DFT results

With HSE06, we obtain for InYO3 (No. 194) a theoretical band gap of 3.58 eV. Experimentally, InYO3 (P63cm) has a band gap of 3.8 eV (powder, diffuse reflectance edge).
Calculations on PdSi4P4 (No. 1) with r²SCAN yield a theoretical band gap of 0.00 eV.
With HSE06, we obtain for RbOH·H2O (No. 36) a theoretical band gap of 6.14 eV.
With HSE06, we obtain for GeSi3 (C2/m) a theoretical band gap of 1.06 eV.